r2SCAN+U gives the magnesium nickel oxide MgNi₂O₄ (space group I4₁/amd) a vibrational Helmholtz free energy at 50 K of 75 meV per atom, a vibrational Helmholtz free energy at 100 K of 74 meV per atom, a vibrational Helmholtz free energy at 200 K of 68 meV per atom, a vibrational Helmholtz free energy at 298 K of 56 meV per atom, a vibrational Helmholtz free energy at 600 K of -15 meV per atom and a vibrational Helmholtz free energy at 1000 K of -165 meV per atom. r2SCAN+rVV10 with HSE06 band edges predicts that the Cd (10-10)/1L-GeS junction (remark: this method failed a lab check: a barrier's change between two contacts, against spectra) has a Schottky barrier Φ_n of 0.798 eV and a Schottky barrier Φ_p of 1.602 eV. r²SCAN gives the tantalum arsenide Ta₃As (space group I-4) a DOS at the Fermi level (SOC included) of 0.46 per eV per atom. r²SCAN gives the magnesium copper phosphide MgCu₄P₂ (space group R-3m) (-2% uniaxial strain along [11-20]) a volume of 13.6 Å³ per atom. HSE gives orthorhombic HoAlO₃ (remark: 4f levels left out) a theoretical band-gap energy of 7.65 eV. r²SCAN gives Va_Co⁰ (site 2 of 6) in NbWMo₂Co₁₂ intermetallic (space group Imm2) (32-atom cell) (remark: doubtful) a D(E) averaged from about 0.4 eV below to about 0.4 eV above E_F of 0.689 states/eV per atom, a spin polarization ratio near the Fermi energy of -6.72 %, a total spin moment per cell of 11.42 μ_B and a largest atomic spin magnetic moment of 1.238 μ_B. MACE-MPA-0 (machine-learned potential) predicts that RbMg₄PAs₂ (space group P4/mmm) has a volume of 25.5 Å³ per atom. r2SCAN with HSE06 band edges gives Mg_Ga in sodium gallium oxide Na₈Ga₂O₇ (space group P2₁/c) (site 4e at 0.19 0.72 0.15, in the growth that favours it most) (remark: further charges may be stable) a formation energy in the -1 charge state with the Fermi level at the valence band maximum of 2.37 eV. r²SCAN gives HfCuZnSn intermetallic (space group Pmmm) a principal EFG component V_zz at the Hf site of -8.76 ×10²¹ V/m², a Hf quadrupolar asymmetry parameter η_Q of 0.46, a size of the Hf NMR quadrupolar coupling C_Q of 714 MHz, a highest Hf NQR frequency of 150 MHz, a principal EFG component V_zz at the Cu site of 2.55 ×10²¹ V/m² and a Cu quadrupolar asymmetry parameter η_Q of 0.38. r2SCAN+rVV10 predicts that hexagonal CdS (10-10) on an orthorhombic perovskite BaTiO₃ (100) substrate has an ideal work of separation of 0.73 J/m2, a minimum interfacial distance of 2.21 Å and a dipole-induced potential shift at the interface of 0.85 eV. HSE gives Fr5ClF4 (space group C2/m) a theoretical band-gap energy of 5.88 eV. the relaxation of a second structure type (r2SCAN+rVV10) gives AcOF (space group F-43m) a theoretical KS band gap (PbFCl prototype structure) of 3.17 eV. r²SCAN predicts that WMo2Mn (space group F-43m) (remark: without LO-TO splitting) has a highest Γ-point phonon frequency of 255 cm⁻¹. r²SCAN gives the magnesium indium sulfide Mg₃In₂S₆ (space group C2/m) (temperature: 300, grain: 20) a κ_L along the highest-κ direction at 300 K (r2SCAN, BTE) of 2.17 W m⁻¹ K⁻¹, a lattice contribution to the thermal conductivity at 300 K (directional average, single isotope per element, r2SCAN + BTE) of 1.80 W m⁻¹ K⁻¹, a relative weight of four-phonon processes in the scattering of heat-conducting phonons at 300 K (r2SCAN Boltzmann transport) of 7.4 %, a cutoff MFP giving half of the total lattice thermal conductivity at 300 K by the BTE with the r2SCAN meta-GGA of 20.8 nm, a lattice thermal conductivity κ_a at 300 K from r2SCAN BTE calculations of 1.71 W m⁻¹ K⁻¹ and a lattice thermal conductivity along the b axis at 300 K (BTE, r2SCAN) of 1.49 W m⁻¹ K⁻¹. r²SCAN predicts that BaIn₂Sn₂ intermetallic (space group I4/mmm) (remark: elastically unstable) has a ρ of 6.26 g cm⁻³. r²SCAN predicts that a dilute Ca dopant in B2 RuAl (space group Pm-3m) (remark: it replaces Al) has a dissolution energy at saturation of 2.33 eV, a solute misfit volume of 10.1 Å³ per solute atom and a binding energy E_b of the most strongly bound adjacent solute–vacancy pair of 0.63 eV. GGA-PBEsol gives Rh4S3OCl4 (space group P3m1) (remark: doubtful: it includes the strain energy of another functional's geometry) a ΔE_f of -0.61 eV/atom. HSE predicts that the (C_N + Va_Al) complex in wurtzite AlN (remark: C_N–v_Al(0) can rearrange into a lower defect; C_N–v_Al can rearrange into a lower defect) has a metastable (+1/0) defect level above the top of the valence band of 2.01 eV, a metastable donor ionization energy (+1/0) of 3.59 eV, a metastable acceptor ionization energy (0/-1) of 2.77 eV and a metastable (0/-1) defect level below the bottom of the conduction band of 2.83 eV. SevenNet-l3i5 (machine-learned potential) predicts that the rubidium scandium indium chloride RbScIn₂Cl₆ (space group R3) has a ΔE_f of -1.62 eV/atom. r²SCAN predicts that V₄GaC₂S (space group P-6m2) has a ΔE_f of -0.71 eV/atom. r2SCAN with spin–orbit coupling gives TlIn3Br8 (space group C2/m) a spin-splitting energy ΔE (VB) of 0.00 meV, a k-linear spin-splitting coefficient of the valence band of 0.00 eV Å, a conduction band spin-splitting energy of 0.00 meV and a coefficient α of the linear-in-k spin splitting in the conduction band of 0.00 eV Å. In experiments on Ca2CuZn2P3 (P63/mmc), the volume is 19.04 Å³/atom (diffraction). r2SCAN+rVV10 predicts that the calcium copper zinc phosphide Ca₂CuZn₂P₃ (space group P6₃/mmc) has a volume of 18.5 Å³ per atom. optB86b-vdW+SOC gives VPtGa intermetallic (space group P-62m) a net spin moment of 0.20 μ_B/atom. In experiments on MoIr (Pmma), the volume is 14.64 Å³/atom (diffraction). r²SCAN predicts that B19 MoIr (space group Pmma) has a volume of 14.8 Å³ per atom.